Computed values

compound; symmetry; system; functional; remark; mean atomic volume [A^3/atom]; experiment
orthorhombic VRuB3; Cmcm, No. 63; -; DFT-r2SCAN; -; 9; -
hexagonal TiAgGa; P63/mmc, No. 194; +0.5% equibiaxial strain in (0001); DFT-PBEsol; -; 16; -
triclinic C12H10CuN12; P-1, No. 2; -; r2SCAN+D3(BJ); -; 10; volume 10.92 Å³/atom (293 K, diffraction)
SrPb4Se4S; Immm; -; GAM; -; 32; -
rhombohedral Sb2Te3; R-3c, No. 167; uniaxial strain ∥ [1-100]: +2%; r2SCANh; -; 37; unstrained Sb2Te3 (R-3m): volume 31.97 Å³/atom (302 K, diffraction)
hexagonal Ag3PtGa3Ge2; P-62m, No. 189; -; DFT-r2SCAN; -; 18; -
Li8Hg3; R-3m; -; DFT-r2SCAN; -; 17; -
trigonal ordered Rb0.5K0.5CdP; P-3m1, No. 164; -; r2SCAN+rVV10; -; 28; -
monoclinic LiS8; Cm, No. 8; under 1.5 GPa; DFT-r2SCAN; -; 21; -
rhombohedral Ti3Mo2C2N3; R3m, No. 160; under 5 GPa; DFT-HSE06; -; 10; -
orthorhombic KNaCaHgBiP; Pmc21, No. 26; -; r2SCAN+rVV10; -; 27; -
MgZnGeS4; I-4; -1.2% uniaxial strain along [110]; DFT-PBEsol; -; 21; -
rhombohedral Ni3Ga2Te2; R-3m, No. 166; -; DFT-r2SCAN; -; 20; -
rhombohedral Ga5N3As2; R3m, No. 160; -; SOGGA; -; 15; -
orthorhombic LaCoNiGa5; Imm2, No. 44; -; DFT-r2SCAN; -; 17; -
TaW2MoAs4; Amm2; -; HSE12s; -; 16; -
orthorhombic YZn2Al; Amm2, No. 38; -; DFT-r2SCAN; -; 18; -
Fe2B2O5; P-1; -; DFT (LDA); -; 9; -
triclinic HfZn3AlGa2; P1, No. 1; -; DFT-PBEsol; -; 17; -
hexagonal Mg2Mo3O8; P63mc, No. 186; -; vdW-DF3-opt2; doubtful: the cells may differ in a second way, such as a distortion that only some of them made, so their differences needn't come from the stated change; 11; volume 10.93 Å³/atom (293 K, diffraction)
cubic YPd2Sn; Fm-3m, No. 225; under 2.5 GPa; DFT-r2SCAN; -; 19; YPd2Sn (Fm-3m) at ambient pressure: volume 18.96 Å³/atom (diffraction)
orthorhombic KAgO2; Pmmm, No. 47; -3% equibiaxial strain in (001); AM05; -; 16; -
Ca0.5Sc0.5Ge; Cmcm, No. 63; random alloy; DFT-r2SCAN; -; 22; -
orthorhombic CoCrO4; Cmcm, No. 63; -; DFT-r2SCAN; -; 12; volume 11.92 Å³/atom (diffraction)